Computed values

When rhombohedral Cu2TiBr6 in R-3 is calculated with rVV10, the volume is 26.0 Å³/atom.
When triclinic C10H7Br2NO2 in P-1 is calculated with r2SCAN+rVV10, the volume is 11.5 Å³/atom. As measured, it has a volume of 11.87 Å³/atom (120 K, diffraction).
We ran r2SCAN+U on monoclinic CdCoP4O12 in C2/c and found that its volume is 12.6 Å³/atom.
When rhombohedral GdNiO2 in R-3m is calculated with MACE-MPA-0 (machine-learned potential), the volume is 17.1 Å³/atom.
When BaNiSn3 in I4mm is calculated with DFT-r2SCAN, the volume is 25.6 Å³/atom.
We ran DFT (LDA) on tetragonal IrNi in P4/mmm and found that its volume is 12.0 Å³/atom.
We ran HSE06+D3 on orthorhombic HgCdTe2 in Pnma and found that its volume is 31.9 Å³/atom.
When hexagonal Ga7Al in P-6m2 is calculated with DFT-r2SCAN, the volume is 17.6 Å³/atom.